{"compound": "amorphous As13Si9S55.4Te22.6", "method": "r2SCAN+D3", "remark": "a learned potential made the glass", "formation energy [eV/atom]": -0.152}
{"compound": "V₂Ir₃Pt", "space_group": "Cmmm, no. 65", "method": "DFT-r2SCAN", "interband ε2 (3 eV)": 28, "interband ε2 (5 eV)": 8.9}
{"compound": "YBiHf₂O₈", "space_group": "P1̄, no. 2", "method": "DD-r2SCANH with spin-orbit coupling", "excess of the least direct gap over the band gap by DD-r2SCANH [eV]": 0.08}
{"compound": "Pd₂AgAu₃", "space_group": "Fddd, no. 70", "method": "DFT-r2SCAN", "energy of formation [eV/atom]": -0.13}
{"compound": "BaCaAu2In", "space_group": "I-4m2", "method": "DFT-r2SCAN", "field gradient Vzz (Ba) [×10²¹ V/m²]": 7.37, "field gradient's asymmetry (Ba)": 0.00, "quadrupole coupling size (Ba) [MHz]": 42.1, "highest NQR line (Ba) [MHz]": 21.0, "field gradient Vzz (Ca) [×10²¹ V/m²]": 2.46, "field gradient's asymmetry (Ca)": 0.00}
{"compound": "NbPd₉Zn₂", "space_group": "P4/mmm, no. 123", "method": "DFT-r2SCAN", "plasma frequency [eV]": 3.72, "rms Fermi velocity [×10⁵ m/s]": 3.44, "resistivity times mean free path [×10⁻¹⁶ Ω m²]": 14.3, "lowest plasma frequency [eV]": 2.54, "highest plasma frequency [eV]": 4.19, "resistivity times mean free path along best axis [×10⁻¹⁶ Ω m²]": 12.2}
{"compound": "CuTi₂O₂(PO₄)₂", "space_group": "P2₁/c, no. 14", "method": "r2SCAN+U", "energy above hull [meV/atom]": 0.0, "density [g/cm³]": 3.73, "experiment": "density = 3.71 g/cm³ (α, powder)"}
{"compound": "MnWO₃", "space_group": "R3̄, no. 148", "method": "r2SCAN+U", "mean electron mass [m_e]": 1.30}
{"compound": "MoMn₂Al", "space_group": "Fm3̄m, no. 225", "method": "vdW-DF2", "density of states within about 0.2 eV of the Fermi level [states/eV per atom]": 0.860, "mean Fermi velocity [10⁵ m/s]": 2.185, "spin polarisation near the Fermi level [%]": -77.84, "largest spin moment on one atom [μB]": 0.641}
{"compound": "anti-ReO3 copper nitride", "method": "DFT-PBEsol", "remark": "without LO-TO splitting", "top optical phonon [cm-1]": 673, "experiment": "Cu3N (cubic anti-ReO3, Pm-3m): highest zone-centre phonon = 629.1 cm⁻¹ (film, FTIR reflectivity and transmissivity)"}
{"compound": "ordered Cs₁.₅K₀.₅Po", "space_group": "P4̄m2, no. 115", "method": "r2SCAN+rVV10", "nearest neighbours (Cs–Po) [Å]": 3.79, "nearest neighbours (K–Po) [Å]": 3.79}
{"compound": "Sr₂Ni₃Ge₅", "space_group": "Ibam, no. 72", "method": "DFT-r2SCAN", "states at the Fermi level per eV per atom of its element (Sr 4d)": 0.27, "states at the Fermi level per eV per atom of its element (Ni 3d)": 0.41, "states at the Fermi level per eV per atom of its element (Ge 4s)": 0.040, "states at the Fermi level per eV per atom of its element (Ge 4p)": 0.27}